| crystal | space group | system | method | mean atomic volume [Å^3/atom] | experimental value |
|---|---|---|---|---|---|
| Cu3CoRh2O6 | C2/m | - | r²SCAN+U | 11 | - |
| Sn5Ge3O8 | P4mm | - | r²SCAN+rVV10 | 16 | - |
| AgCuBi | I4/mmm | +1.2% uniaxial strain along [100] | DFT-PBEsol | 20 | - |
| CaRbCsCl4 | I4mm | +2.4% biaxial strain in the (001) plane | DFT (LDA) | 32 | - |
| triiron aluminide | Pm-3n | - | optPBE-vdW | 12 | - |
| NiAs-type SnAu | - | +2% biaxial strain in the (0001) plane | PBEsol+D3(BJ) | 22 | unstrained SnAu (P63/mmc): volume = 22.35 Å³/atom (diffraction) |
| GaAgPdBa | R3m | - | DFT (LDA) | 23 | - |
| Zn4AuBa2Ge3 | P-4m2 | - | DFT-r2SCAN | 22 | - |
| Li2CdSiS2Te2 | Fmm2 | - | DFT-r2SCAN | 25 | - |
| Tl11Cd2Rb5 | Amm2 | - | DFT-r2SCAN | 37 | - |
| Te2Se | R3m | +1.2% biaxial strain in the (0001) plane | PET-OMat-S+D3(BJ) (machine-learned potential) | 30 | - |
| rhombohedral KNbO3 | R3m | +1.6% biaxial strain in the (11-20) plane | PET-OMat-S+D3(BJ) (machine-learned potential) | 14 | unstrained KNbO3 (P4mm): volume = 12.98 Å³/atom (diffraction) |